Computed values

Compound & Space group & Functional & Remark & Highest phonon wavenumber at q = 0 (without LO–TO splitting) [1/cm] & expt. \\
\hline
AgSbS$_2$ & No. 62 & PET-OMAD-S (machine-learned potential) & without LO-TO splitting & 330 & - \\
CaSbO$_2$Cl & No. 11 & PBEsol & without LO-TO splitting & 628 & - \\
4H-ZnS & No. 186 & r²SCAN+D3(BJ) & without LO-TO splitting & 347 & ZnS (F-43m): highest zone-centre phonon = 278 cm⁻¹ (at 16 K, by Raman scattering) \\
Ra2SrBr6 & P-62m & PBEsol & without LO-TO splitting & 141 & - \\